* tetragonal CdPb₄Te₅ (I4/mmm, #139): r2SCAN lowest optical phonon frequency at Γ (imaginary shown as negative) -49.23 cm-1
* LiVSe3 (Cm): BEEF-vdW lowest optical phonon frequency at Γ (imaginary shown as negative) 65.59 cm-1
* orthorhombic ZnCdAt₄ (P222₁, #17): PBEsol lowest optical phonon frequency at Γ (imaginary shown as negative) 17.25 cm-1
* trigonal MgHg₂ZnTe₄ (P3m1, #156), [112̄0], [0001] shear strain component = +3.38%: r2SCAN lowest optical phonon frequency at Γ (imaginary shown as negative) 17.75 cm-1
* monoclinic MgAg₂Al₂ (C2/m, #12): r2SCAN lowest optical phonon frequency at Γ (imaginary shown as negative) 68.76 cm-1
* NbZr2CN2 (I4mm): PET-OMAD-S (machine-learned potential) lowest optical phonon frequency at Γ (imaginary shown as negative) 154.7 cm-1
* cubic Ti₇Ge (Pm3̄, #200): r2SCAN lowest optical phonon frequency at Γ (imaginary shown as negative) 92.27 cm-1
* antiperovskite Ca₃SnO, ε_biax = +1.5% in the (110) plane: PBEsol lowest optical phonon frequency at Γ (imaginary shown as negative) 102.5 cm-1
* tetragonal PtNiAgAl₃ (P4mm, #99), in the unit cell of PtNiCuAl₃: PBEsol lowest optical phonon frequency at Γ (imaginary shown as negative) 85.49 cm-1
* hexagonal MoTaSe₄ (P6̄m2, #187): HSE06+D3(BJ) lowest optical phonon frequency at Γ (imaginary shown as negative) 29.25 cm-1
* 15R-SiC (R3m): r2SCAN lowest optical phonon frequency at Γ (imaginary shown as negative) 170.5 cm-1
* orthorhombic Ta₃WCo₂ (Fmm2, #42): EAM (force field) lowest optical phonon frequency at Γ (imaginary shown as negative) 83.71 cm-1
* rhombohedral MgLa₂SiO₆ (R3̄, #148): SevenNet-l3i5 (machine-learned potential) lowest optical phonon frequency at Γ (imaginary shown as negative) 29.62 cm-1
* tetragonal MoPdNi₂Ge₂ (P4mm, #99), -1.5% uniaxial deformation along [001], cell otherwise fixed: PBEsol lowest optical phonon frequency at Γ (imaginary shown as negative) 102.7 cm-1
* monoclinic Cu₂Ga₂Se₃Te (C2, #5), [100], [010] shear strain component = +1.2%: SevenNet-l3i5 (machine-learned potential) lowest optical phonon frequency at Γ (imaginary shown as negative) 58.28 cm-1
* rhombohedral In₄Te₃ (R3̄m, #166): PET-OMAD-S (machine-learned potential) lowest optical phonon frequency at Γ (imaginary shown as negative) 51.14 cm-1
* tetragonal CdZn₃O₄ (P4̄m2, #115): PBEsol lowest optical phonon frequency at Γ (imaginary shown as negative) 63.34 cm-1
* trigonal CaMg₂Bi₂ (P3̄m1, #164), under 2 GPa pressure: PBEsol lowest optical phonon frequency at Γ (imaginary shown as negative) 59.85 cm-1, average κ_L at 300 K 5.323 W/mK, in-plane (⊥ c) lattice thermal conductivity at 300 K 5.008 W/mK, lattice thermal conductivity parallel to c (300 K) 5.953 W/mK, directionally averaged lattice thermal conductivity at 300 K without isotope scattering 5.346 W/mK; vs experiment: CaMg2Bi2 (P-3m1) at ambient pressure: thermal conductivity = 2.9 W/(m K) (polycrystal, 302 K, less the electrons' part)
* hexagonal ScTa₃Zr₂ (P6̄2m, #189): HSE06 lowest optical phonon frequency at Γ (imaginary shown as negative) 49.05 cm-1
* orthorhombic CoBiTe (Pmn2₁, #31): SevenNet-0 (machine-learned potential) (remark: doubtful: it relaxed to a cell whose proportions differ from the given one's by over 8%) lowest optical phonon frequency at Γ (imaginary shown as negative) 50.73 cm-1
* tetragonal ZrNbGe₂Sb₂ (P4mm, #99), ε_biax = -1% in the (001) plane: HSE06 lowest optical phonon frequency at Γ (imaginary shown as negative) 107.1 cm-1
* monoclinic CsKLi₂ZrSe₄ (P2, #3): r2SCAN lowest optical phonon frequency at Γ (imaginary shown as negative) 21.41 cm-1, mean clamped-ion dielectric constant 3.779, directionally averaged long-wavelength refractive index 1.944
* SiTe (Cmc21): HSE06+D3(BJ) lowest optical phonon frequency at Γ (imaginary shown as negative) 63.39 cm-1
* tetragonal CsNaSe (P4/nmm, #129), in the unit cell of RbNaSe: r2SCAN lowest optical phonon frequency at Γ (imaginary shown as negative) 54.41 cm-1, mean clamped-ion dielectric constant 3.854, directionally averaged long-wavelength refractive index 1.963, birefringence Δn (n_e − n_o) 0.002
* ScNbCo4 (F-43m), +2% biaxial strain in the (110) plane: r2SCAN lowest optical phonon frequency at Γ (imaginary shown as negative) 68.99 cm-1
* anti-CdCl2-type Y₂C: PBEsol lowest optical phonon frequency at Γ (imaginary shown as negative) 135.2 cm-1
* rhombohedral Sc₄SeTe₂ (R3̄m, #166): SevenNet-0 (machine-learned potential) lowest optical phonon frequency at Γ (imaginary shown as negative) 45.34 cm-1
* triclinic Ga₂Si₂S₃O₃ (P1, #1): r2SCAN lowest optical phonon frequency at Γ (imaginary shown as negative) 96.49 cm-1, mean clamped-ion dielectric constant 5.154, directionally averaged long-wavelength refractive index 2.270
* tetragonal Cs₂PbCl₄Br₂ (I4/mmm, #139), in the unit cell of Cs₂GeCl₄Br₂: LDA lowest optical phonon frequency at Γ (imaginary shown as negative) 44.81 cm-1
* orthorhombic SrPbHf₂O₆ (Imm2, #44), +1% uniaxial strain parallel to [001]: r2SCAN lowest optical phonon frequency at Γ (imaginary shown as negative) 38.90 cm-1, mean clamped-ion dielectric constant 4.895, directionally averaged long-wavelength refractive index 2.212
* tetragonal KLiZnSe₂ (I4̄m2, #119): SOGGA lowest optical phonon frequency at Γ (imaginary shown as negative) 80.50 cm-1, mean clamped-ion dielectric constant 5.365, directionally averaged long-wavelength refractive index 2.316
* rhombohedral In₂Ga₃NAs₄ (R3m, #160), (0001)-plane biaxial strain: +3%, cell clamped out of plane: PET-OMat-S (machine-learned potential) lowest optical phonon frequency at Γ (imaginary shown as negative) 35.01 cm-1